{"compound": "FePd3Ni12", "space_group": "P4/mmm", "method": "EAM (force field)", "mean atomic volume [Å³ per atom]": 11.8}
{"compound": "Bi2O3", "space_group": "P3", "expt.": "Bi2O3 (P-421c): volume 16.91 Å³/atom (diffraction)", "method": "r²SCAN", "mean atomic volume [Å³ per atom]": 20.5}